First-principles data

SnBa11SiAs8 (No. 45) was studied in r2SCAN+rVV10, where its magnetic moment equals 0.00 μ_B/atom.

CaMnF6 (calcium manganese fluoride) (No. 166) was studied in r2SCAN+rVV10, where its magnetic moment equals 0.38 μ_B/atom.

Cu2Cr2SbS6 (No. 12) was studied in GGA-PBEsol, where its magnetic moment equals 0.45 μ_B/atom.

the Sm-Rh-Sn compound SmRhSn (No. 189) was studied in r²SCAN (remark: 4f moments left out), where its magnetic moment equals 0.00 μ_B/atom.

SrCuVO4(OH) (P212121) was studied in r2SCAN+U, where its magnetic moment equals 0.00 μ_B/atom.

Within r2SCAN+U, HfVO3 (R-3) is found to have a magnetic moment of 0.00 μ_B/atom.

Sc3FeAl3Si2 (scandium iron aluminum silicide) (No. 189) was studied in r²SCAN, where its magnetic moment equals 0.00 μ_B/atom.

Within r²SCAN, the Ru-Zn compound RuZn5 (No. 71) is found to have a magnetic moment of 0.00 μ_B/atom.

Experimentally, YFe2 (Fd-3m) has a saturation moment per atom of 0.967 μB (0 K). C15 YFe2 (Fd-3m) was studied in GGA-PBEsol, where its magnetic moment equals 0.93 μ_B/atom.

Cr3Fe (Cmmm) was studied in r²SCAN, where its magnetic moment equals 0.00 μ_B/atom.

the Mn-Ag-Au compound MnAgAu2 (No. 225) was studied in r²SCAN, where its magnetic moment equals 0.00 μ_B/atom.

Within r2SCAN+U, Ba3Ce2O6 (C2/m) is found to have a magnetic moment of 0.00 μ_B/atom.

hexagonal cesium trichlorovanadate(II) was studied in SCAN, where its magnetic moment equals 0.60 μ_B/atom.

Within r2SCAN+rVV10, Ni2BiS (nickel bismuth sulfide) (No. 139) is found to have a magnetic moment of 0.00 μ_B/atom.

Mg8V5O16 (P1) was studied in r2SCAN+U, where its magnetic moment equals 0.00 μ_B/atom.

Within r2SCAN+U, CaTa4VO12 (P1) is found to have a magnetic moment of 0.00 μ_B/atom.

Within r²SCAN, La2SiP (No. 12) is found to have a magnetic moment of 0.00 μ_B/atom.

the Sc-Fe-Pd compound ScFePd6 (No. 225) was studied in r²SCAN, where its magnetic moment equals 0.53 μ_B/atom.

CsNiUSe3 (cesium nickel uranium selenide) (No. 63) was studied in r2SCAN+rVV10, where its magnetic moment equals 0.17 μ_B/atom.

Within r²SCAN, the Mo-Fe-Au compound MoFe4Au (No. 216) (+2% equibiaxial strain in (001), other strain components zero) (remark: doubtful) is found to have a magnetic moment of 1.41 μ_B/atom.

SnGa3Rh6Mn2Zr2 (No. 160) was studied in r²SCAN, where its magnetic moment equals 0.01 μ_B/atom.

Within r2SCAN+U, Na7Co2O6 (sodium cobalt oxide) (No. 9) is found to have a magnetic moment of 0.07 μ_B/atom.

the Mn-Pt-Ga compound MnPt9Ga2 (No. 123) was studied in r²SCAN, where its magnetic moment equals 0.39 μ_B/atom.

ferrous tungstate (No. 65) was studied in r2SCAN+U, where its magnetic moment equals 0.00 μ_B/atom.

Cu2TiTe2 (copper titanium telluride) (No. 164) was studied in HSE06+D3, where its magnetic moment equals 0.00 μ_B/atom.

Experimentally, AlZrCo2 (Fm-3m) has a saturation moment per atom of 0.1975 μB. L21 AlZrCo2 was studied in r²SCAN, where its magnetic moment equals 0.00 μ_B/atom.

YScMg4 (F-43m) was studied in r²SCAN, where its magnetic moment equals 0.15 μ_B/atom.

Within r2SCAN+rVV10, LaGaTe2 (P21/m) is found to have a magnetic moment of 0.00 μ_B/atom.

Within r2SCAN+rVV10, K4Hg2PoSe (Amm2) is found to have a magnetic moment of 0.00 μ_B/atom.

the La-Sc-Au compound LaScAu (No. 129) was studied in r2SCAN+rVV10, where its magnetic moment equals 0.00 μ_B/atom.

EuLi2GeS4 (No. 121) was studied in r²SCAN, where its magnetic moment equals 0.00 μ_B/atom.

Within r²SCAN, BaNi4F12 (Im-3) is found to have a magnetic moment of 0.35 μ_B/atom.